Simulation summary

formula	space group	system	observed	functional	remark	result
Cs1 Cu3 K2 P2	R-3m	-	-	r2SCAN+rVV10	-	electrons per atom (filled shells, Cs 5p) 6.0; band centre from the valence band top (filled shells, Cs 5p) -9.43 eV; electrons per atom (filled shells, K 3p) 6.0; band centre from the valence band top (filled shells, K 3p) -14.53 eV; electrons per atom (filled shells, Cu 3d) 9.8; band centre from the valence band top (filled shells, Cu 3d) -2.14 eV
ZrTiCo4	F-43m	-	-	DFT (r2SCAN)	-	wavelength (dip in reflectance) 560 nm; reflectance (dip in reflectance) 56 %
Pb2 S8 Zr3	C2/m	-	-	r2SCAN+rVV10	-	elastic constant (C44) 26.9 GPa; elastic constant (C55) 25.5 GPa; elastic constant (C66) 6.3 GPa; elastic constant (C15) 1.7 GPa; elastic constant (C25) 2.7 GPa; elastic constant (C35) -3.1 GPa
Ca2CuRuO6	C2	-	-	r2SCAN+U	-	plasma frequency 0.38 eV; rms Fermi velocity 1.02 ×10⁵ m/s; resistivity times mean free path 380 ×10⁻¹⁶ Ω m²; lowest plasma frequency 0.28 eV; highest plasma frequency 0.45 eV; resistivity times mean free path along best axis 284 ×10⁻¹⁶ Ω m²
Ti5Sb3Se	P63/mcm	-	-	DFT (r2SCAN)	-	mean Bader basin volume (Ti) 11.9 Å³; mean Bader basin volume (Sb) 28.5 Å³; mean Bader basin volume (Se) 20.5 Å³
Hf1 O8 W2	P-3m1	p-type carriers	-	HSE06 with spin–orbit coupling	-	highest power factor over relaxation time (300 K) 24 ×10¹⁰ W/(m K² s); highest power factor over relaxation time (600 K) 30 ×10¹⁰ W/(m K² s); highest power factor over relaxation time (900 K) 32 ×10¹⁰ W/(m K² s)
Ca2 Ga8 Y1	Immm	-	-	DFT (r2SCAN)	-	states at the Fermi level 0.30 per eV per atom
Co7Ni2Cu	P3m1	-	-	hybrid DFT (HSE06)	-	density of states within about 0.4 eV of the Fermi level 0.313 states/eV per atom; spin polarisation near the Fermi level -27.18 %; largest spin moment on one atom 2.176 μB
Cu1 Hf1 Ti1	I4mm	uniaxially strained by +3% along [100], zero transverse strain	-	DFT (r2SCAN)	-	lowest optical phonon at the zone centre (negative if imaginary) 131.8 cm⁻¹
O13 Sc2 Te5	P-1	temp. 300 K	-	r2SCAN+rVV10	-	frequency below which heat is carried (50%) 38 cm-1; frequency below which heat is carried (90%) 118 cm-1
Sr3MnAs3	Pnma	at 300 K	-	r2SCAN+rVV10	-	frequency below which heat is carried (50%) 43 cm-1; frequency below which heat is carried (90%) 96 cm-1
Ce2 O1 S2	P2_1/c	-	-	DFT (r2SCAN)	-	free path beyond which half of the heat is carried at 300 K by the Boltzmann equation in r2SCAN 39.4 nm; share of the heat-carrying phonons' scattering that is by four-phonon collisions at 300 K by the Boltzmann equation in r2SCAN 3.3 %
K4MgZnSn2	C2/m	-	-	r2SCAN shifted to the HSE06 gap	-	refractive index at long wavelengths 3.23; electronic permittivity 10.5; refractive index at 589 nm 4.01; birefringence at long wavelengths 0.818; birefringence at 589 nm 1.422; onset of direct absorption at 1 per μm 0.92 eV
Na3CuGa4Si8O24	P2	(011) surface	-	DFT (r2SCAN)	-	surface energy 0.84 J/m2
C22H14O	P-1	-	-	r2SCAN+rVV10 shifted to the HSE06 gap	-	refractive index at long wavelengths 1.93; electronic permittivity 3.71; refractive index at 589 nm 2.03; birefringence at long wavelengths 0.512; birefringence at 589 nm 0.647; Abbe number 10
C1 Fe2 Hf2 Si2	C2/m	-	-	DFT (r2SCAN)	-	bulk modulus 166 GPa
O5 V3	P-1	-	O5 V3 (P2/c): ordered moment = 0.67 μB (for V, 1.5 K, neutron powder diffraction)	hybrid DFT (HSE06)	-	sizes of the largest moments within atomic spheres (V) 1.54 μB
Ge1 Pd1 Ti1	Pnma	CB electrons	-	HSE06 with spin–orbit coupling	-	highest power factor over relaxation time (300 K) 5.6 ×10¹⁰ W/(m K² s); highest power factor over relaxation time (600 K) 12 ×10¹⁰ W/(m K² s); highest power factor over relaxation time (900 K) 13 ×10¹⁰ W/(m K² s)
Hg1 Zr5	P4/mmm	in the unit cell of Zr5Zn	-	DFT (r2SCAN)	without LO-TO splitting	highest zone-center phonon frequency 208 cm-1
α-Al2O3	R-3c	hafnium-lanthanum pair (Hf_Al–La_Al)	-	hybrid DFT (HSE06)	Hf_Al–La_Al(+3) may not be converged	binding energy (positive if they attract) (Fermi level at the valence band's top) -0.21 eV
Ta2Co3	Fdd2	-	-	EAM (force field)	doubtful: it relaxed to a cell whose proportions differ from the given one's by over 8%	shear modulus (Hill average) 66.39 GPa; Young's modulus (Hill average) 176.8 GPa; Poisson's ratio (Hill average) 0.332; longitudinal speed of sound in a polycrystal 4.451 km/s; transverse speed of sound in a polycrystal 2.234 km/s; elastic Debye temperature 313.7 K
Cr1 O4 Ta1	I4_1md	-	-	r2SCAN+U	-	largest atomic moment 2.44 μB; magnetisation 0.00 T; lead of parallel spins over the best other order -1 meV per magnetic atom
Ba3 Mo1 O9 Y2	P-3m1	-	-	DFT (LDA)	doubtful: it includes the strain energy of another functional's geometry	formation energy -3.42 eV/atom
Ge3O4	P42/mbc	-	-	DFT (r2SCAN)	-	nearest neighbours (Ge–O) 1.90 Å
Se3 Te1 Zr2	C2/m	-	-	r2SCAN+rVV10	-	bulk over shear modulus 1.43; longitudinal sound speed 3.24 km/s; transverse sound speed 1.95 km/s; mean sound speed 2.16 km/s; Debye temperature 214 K; minimum lattice thermal conductivity 0.44 W/(m K)
Li1 Na1 S1	P4/nmm	-	-	DFT (r2SCAN)	-	mean Bader charge (Na) 0.85 e; mean Bader charge (Li) 0.87 e; mean Bader charge (S) -1.71 e
Al4 Fe1 Mn3	P4/mmm	-	-	DFT (r2SCAN)	-	shear modulus 68.2 GPa; Young's modulus 168 GPa; Poisson ratio 0.23; density 5.01 g/cm³; hydrostatic bulk modulus 102 GPa; universal anisotropy index 2.6
Bi1 Ga2 In1 S6	C2/c	-	-	DFT (r2SCAN)	-	calculated least direct gap with spin-orbit coupling 1.87 eV
Si2CN4	Aea2	-0.5% uniaxial strain along [010]	-	DFT (PBEsol)	-	energy relative to the unstrained cell 0.352 meV/atom; uniaxial stress, positive in tension -1.699 GPa
Mg1 Y2 Zr1	P4/mmm	-	-	DFT (r2SCAN)	-	formation energy 0.01 eV/atom
corundum-type Mg4Ta2O9	-	magnesium self-interstitial (Mg_i), under the most favorable growth conditions for the defect	-	r2SCAN with HSE06 band edges	further charges may be stable	formation energy with Fermi level at valence band top (charge +2) -6.61 eV; formation energy with Fermi level at valence band top (charge +1) -1.61 eV; formation energy with Fermi level at valence band top (charge 0) 3.62 eV
OsC6N4H8Cl4	P-1	-	-	r2SCAN+rVV10	-	formation energy -0.22 eV/atom